When B27 iron monoboride is calculated with DFT (r2SCAN), the bulk elastic modulus is 237 GPa. In the lab, FeB (Pnma) shows a bulk modulus of 248 GPa (powder, X-ray diffraction in a diamond anvil cell to 24 GPa). When the B-H pair (B_C–H_i) in carbon (C) (Fd-3m) is calculated with hybrid DFT (HSE06), the acceptor level (0/−1) above E_v is 4.22 eV, the acceptor level (0/−1) below E_c is 1.09 eV, the double acceptor level (−1/−2) above E_v is 5.02 eV and the double acceptor level (−1/−2) below E_c is 0.28 eV. When ordered NbSe1.5S0.5 (P3m1) is calculated with r2SCAN+rVV10, the spectral width of the indefinite-permittivity range is 0.00 eV and the mean imaginary dielectric constant ε₂ due to interband transitions at wavelengths of 800 to 2500 nm is 3.7. When holes in MgCd2O3 (Cc) is calculated with r2SCAN + spin-orbit coupling (remark: The undoped crystal's own electrons and holes change the coefficient by 10 μV/K or more up to 10¹⁸ per cm³ at 900 K, and the second set's often at heavier doping and lower temperature too. Those values hang on the gap, and on giving electrons and holes the same relaxation time. r2SCAN usually makes a gap too narrow. HSE06 gives these bands a gap of 2.01 eV), the Seebeck coefficient (1e+18 cm⁻³ doping, 300 K) is 664 μV/K, the Seebeck coefficient (1e+19 cm⁻³ doping, 300 K) is 467 μV/K, the Seebeck coefficient (1e+20 cm⁻³ doping, 300 K) is 283 μV/K and the Seebeck coefficient (1e+21 cm⁻³ doping, 300 K) is 144 μV/K.